DFT results

Calculations on Cs2UO2Cl4 in C2/m with r²SCAN and r²SCAN+rVV10 yield a total (electronic + ionic) dielectric constant of 6. Calculations on cubic AlN in No. 216 with PBEsol yield a total (electronic + ionic) dielectric constant of 9. Experiment gives AlN (F-43m) a static permittivity of 8.07 (film, from the ellipsometric dielectric function). Calculations on Be4TeSe3 in No. 38 with r²SCAN+D3(BJ) yield a total (electronic + ionic) dielectric constant of 8. Calculations on GaInNa2S4 in No. 82 with r²SCAN+D3(BJ) yield a total (electronic + ionic) dielectric constant of 8. Calculations on KVS2O8 in No. 148 with r²SCAN+U and HSE06 yield a total (electronic + ionic) dielectric constant of 7. Calculations on AlGa4Sb5 in No. 160 with r²SCAN and r²SCAN+rVV10 yield a total (electronic + ionic) dielectric constant of 15. With r²SCAN and r²SCAN+rVV10, we obtain for Bi2CaSe4 in No. 166 a total (electronic + ionic) dielectric constant of 33. Calculations on LaF3 in P63cm with r²SCAN (remark: has imaginary modes) yield a total (electronic + ionic) dielectric constant of 15. As measured, LaF3 (hexagonal, P-3c1) has a static permittivity of 13. Calculations on Bi4Se3S3 in No. 26 with r²SCAN and r²SCAN+rVV10 yield a total (electronic + ionic) dielectric constant of 71. Calculations on TlFe2S3 in P21/m with r²SCAN and HSE06 yield a total (electronic + ionic) dielectric constant of 20. With r²SCAN+U and HSE06, we obtain for Fe2Ba3TeO9 in No. 186 a total (electronic + ionic) dielectric constant of 22. Calculations on MnCaF5 in No. 15 with r²SCAN+U and HSE06 yield a total (electronic + ionic) dielectric constant of 6.